Simulation summary

With r²SCAN+U, we obtain for orthorhombic BaNd2NiO5 (Immm) a vibrational entropy (50 K) of 23.4 J/(mol K), a vibrational entropy (100 K) of 72.0 J/(mol K), a vibrational entropy (200 K) of 163.8 J/(mol K), a vibrational entropy (298 K) of 234.9 J/(mol K), a vibrational entropy (600 K) of 378.9 J/(mol K) and a vibrational entropy (1000 K) of 489.6 J/(mol K).

With PBEsol+DMFT, we obtain for 2H-NbS2 (+1.5% isotropic strain within the (0001) plane) an electronic heat capacity coefficient γ of 8.709 mJ/(mol K²). In experiments on NbS2 (P63/mmc), the Sommerfeld coefficient is 18.39 mJ/(mol K²) (below 10 K, from the heat capacity, on a polycrystal).

Calculations on trigonal SrCd2As2 (P-3m1) with r²SCAN+rVV10 yield an isochoric heat capacity (50 K) of 55.5 J/(mol K), an isochoric heat capacity (100 K) of 96.5 J/(mol K), an isochoric heat capacity (200 K) of 116.5 J/(mol K), an isochoric heat capacity (298 K) of 121.0 J/(mol K), an isochoric heat capacity (600 K) of 123.5 J/(mol K) and an isochoric heat capacity (1000 K) of 124.5 J/(mol K).

Calculations on Hf2MnCo3 (R-3m) with r²SCAN yield an energy above hull of 72 meV/atom, a cohesive energy of 5.31 eV/atom, a states at Fermi level of 0.58 per eV per atom, an unenhanced Sommerfeld coefficient of 8.16 mJ/(mol K²), a density of 11.6 g/cm³ and a formation energy with spin-orbit coupling of -0.296 eV/atom.

With r²SCAN, we obtain for orthorhombic La6In5Bi (Immm) an energy above hull of 81 meV/atom, a cohesive energy of 3.84 eV/atom, a states at Fermi level of 0.71 per eV per atom, an unenhanced Sommerfeld coefficient of 20.2 mJ/(mol K²), a density of 7.22 g/cm³ and a formation energy with spin-orbit coupling of -0.688 eV/atom.

With r²SCAN, we obtain for hexagonal Zr2Mn3Si (P63/mmc) an energy above hull of 68 meV/atom, a cohesive energy of 4.69 eV/atom, a states at Fermi level of 0.62 per eV per atom, an unenhanced Sommerfeld coefficient of 8.82 mJ/(mol K²) and a density of 6.39 g/cm³.

With r²SCAN+U, quasi-harmonic to first order, at constant pressure, with the electrons' part, if any, we obtain for tetragonal Pb2MoO4 (P-421c) a heat capacity at constant pressure at 300 K by r2SCAN+U of 145.6 J/(mol K).

Calculations on monoclinic Hf2TiNi3PdAs4 (Pm) with r²SCAN yield an energy above hull of 26 meV/atom, a cohesive energy of 5.04 eV/atom, a states at Fermi level of 0.16 per eV per atom, an unenhanced Sommerfeld coefficient of 4.1 mJ/(mol K²), a density of 9.34 g/cm³ and a formation energy with spin-orbit coupling of -0.774 eV/atom.

With PBEsol+DMFT, we obtain for ε-Fe3C (-0.75% isotropic strain within the (0001) plane) an electronic heat capacity coefficient γ of 42.52 mJ/(mol K²). Experimentally, unstrained Fe3C (Pnma) has a Sommerfeld coefficient of 6.24 mJ/(mol K²).

Calculations on Ag3(SO4)F (P-43m) with r²SCAN yield an isochoric heat capacity (50 K) of 74.7 J/(mol K), an isochoric heat capacity (100 K) of 117.0 J/(mol K), an isochoric heat capacity (200 K) of 153.9 J/(mol K), an isochoric heat capacity (298 K) of 174.6 J/(mol K), an isochoric heat capacity (600 K) of 205.2 J/(mol K) and an isochoric heat capacity (1000 K) of 216.0 J/(mol K).

With PET-OMAD-S (machine-learned potential), we obtain for hexagonal Sc2MoB6 (P6/mmm) a lowest optical phonon at the zone centre (negative if imaginary) of 245.6 cm⁻¹, a mean linear thermal expansion coefficient at 300 K of 7.344 10⁻⁶/K, a mean Grüneisen parameter at 300 K of 1.606, a heat capacity at constant pressure at 300 K of 144.18 J/(mol K) and an entropy at 298.15 K of 102.69 J/(mol K).

Calculations on L10 NiPt (P4/mmm) with PBEsol+DMFT yield an electronic heat capacity coefficient γ of 14.648 mJ/(mol K²). In experiments on Pt0.5Ni0.5 (alloy, disordered fcc, Fm-3m), the Sommerfeld coefficient is 12.81 mJ/(mol K²) (polycrystal, disordered, low-temperature specific heat).

Calculations on orthorhombic Sc2RuB6 (Pbam) with r²SCAN yield an energy above hull of 0.0 meV/atom, a cohesive energy of 6.56 eV/atom, a states at Fermi level of 0.10 per eV per atom, an unenhanced Sommerfeld coefficient of 2.07 mJ/(mol K²) and a density of 4.95 g/cm³.

Calculations on trigonal Mo2C (P-31m) with PBEsol+DMFT yield an electronic heat capacity coefficient γ of 5.424 mJ/(mol K²). In experiments on Mo2C (α-Mo2C, orthorhombic, carbon ordered, Pbcn), the Sommerfeld coefficient is 6.81 mJ/(mol K²).

With PBEsol+DMFT, we obtain for rhombohedral Ni2AuSn4 (R-3m) an electronic heat capacity coefficient γ of 6.776 mJ/(mol K²).

Calculations on tetragonal LaAu2Sn2 (I4/mmm) with r²SCAN yield an energy above hull of 51 meV/atom, a cohesive energy of 4.08 eV/atom, a states at Fermi level of 0.31 per eV per atom, an unenhanced Sommerfeld coefficient of 3.65 mJ/(mol K²), a density of 10.44 g/cm³ and a formation energy with spin-orbit coupling of -0.633 eV/atom.

With r²SCAN, we obtain for monoclinic NbNi4Ga (C2/m) an energy above hull of 90 meV/atom, a cohesive energy of 4.89 eV/atom, a states at Fermi level of 0.67 per eV per atom, an unenhanced Sommerfeld coefficient of 9.42 mJ/(mol K²) and a density of 9.04 g/cm³.

Calculations on cubic CuSn2 (Fm-3m) with PET-OMAD-S (machine-learned potential) yield a lowest optical phonon at the zone centre (negative if imaginary) of 115.7 cm⁻¹, a mean linear thermal expansion coefficient at 300 K of 22.81 10⁻⁶/K, a mean Grüneisen parameter at 300 K of 2.651, a heat capacity at constant pressure at 300 K of 77.07 J/(mol K) and an entropy at 298.15 K of 132.87 J/(mol K).

Calculations on alpha-NaFeO2-type SrHfN2 (R-3m) with GGA-PBEsol yield an entropy at 298.15 K of 92.20 J/(mol K).

Calculations on cubic BaNbO3 (external pressure of 10 GPa) with PBEsol+DMFT yield an electronic heat capacity coefficient γ of 3.965 mJ/(mol K²).

With r²SCAN+rVV10, we obtain for amorphous Hf60Al16Zr16Ba8 oxide (remark: a learned potential made the glass) a vibrational entropy at 300 K of 2.39 k_B per atom and a zero-point energy of 69.1 meV/atom.

With r²SCAN+U, we obtain for trigonal FePdSbO6 (P-31c) an isochoric heat capacity (50 K) of 15.3 J/(mol K), an isochoric heat capacity (100 K) of 54.0 J/(mol K), an isochoric heat capacity (200 K) of 122.4 J/(mol K), an isochoric heat capacity (298 K) of 162.9 J/(mol K), an isochoric heat capacity (600 K) of 205.2 J/(mol K) and an isochoric heat capacity (1000 K) of 216.9 J/(mol K).

With r²SCAN with the coupling to phonons, we obtain for C40 NbSi2 a Sommerfeld coefficient γ in r2SCAN, with any correction for spin-orbit coupling of 3.15 mJ/(mol K²). Measurements on it find a Sommerfeld coefficient of 3.45 mJ/(mol K²) (low-temperature specific heat).

With r²SCAN, we obtain for hexagonal Zr3GeN2 (P63/mmc) an energy above hull of 102 meV/atom, a cohesive energy of 6.58 eV/atom, a states at Fermi level of 0.30 per eV per atom, an unenhanced Sommerfeld coefficient of 4.32 mJ/(mol K²) and a density of 7.14 g/cm³.

Calculations on orthorhombic VGe2 (Fmmm) with PBEsol+DMFT yield an electronic heat capacity coefficient γ of 3.612 mJ/(mol K²).

With PBEsol+DMFT, we obtain for orthorhombic Zr2MoSi6 (C222) an electronic heat capacity coefficient γ of 5.616 mJ/(mol K²).

With PBEsol+DMFT, we obtain for monoclinic Sc2Fe2CoAl (C2/m) (+1% isotropic strain within the (100) plane) an electronic heat capacity coefficient γ of 81.54 mJ/(mol K²).

Calculations on cubic CaAcZnGa (F-43m) with r²SCAN yield an energy above hull of 14 meV/atom, a cohesive energy of 2.90 eV/atom, a states at Fermi level of 0.36 per eV per atom, an unenhanced Sommerfeld coefficient of 3.40 mJ/(mol K²), a density of 6.05 g/cm³ and a formation energy with spin-orbit coupling of -0.425 eV/atom.

Calculations on NbRh4In3 (I4/mmm) with ab initio molecular dynamics (r²SCAN, at a learned potential's melting point) yield a heat of fusion by ab initio dynamics of 212.0 kJ/mol, a change of volume on melting of 10.8 %, a volume of the crystal at the calculated melting point, by ab initio dynamics of 17.42 Å³ per atom, a density of the melt at the calculated melting point, by ab initio dynamics of 9.13 g/cm³, a mean diffusion coefficient of the melt's atoms at the calculated melting point, by ab initio dynamics of 1.3 10⁻⁵ cm²/s and a density of states at the Fermi level of the melt at the calculated melting point, by ab initio dynamics of 0.63 per eV and atom.

Calculations on alpha-ZrSi (Pnma) with r²SCAN yield a specific heat at 300 K of 0.374 J/(g K) and an electrons part of heat capacity of 0.4 J/(mol K).

With PBEsol+DMFT, we obtain for trigonal VSi7C8 (P3m1) an electronic heat capacity coefficient γ of 13.50 mJ/(mol K²).

With r²SCAN, we obtain for PbTiTaO6 (P-31c) an energy above hull of 78 meV/atom, a cohesive energy of 6.19 eV/atom, a states at Fermi level of 0.40 per eV per atom, an unenhanced Sommerfeld coefficient of 8.46 mJ/(mol K²), a density of 7.65 g/cm³ and a formation energy with spin-orbit coupling of -2.546 eV/atom.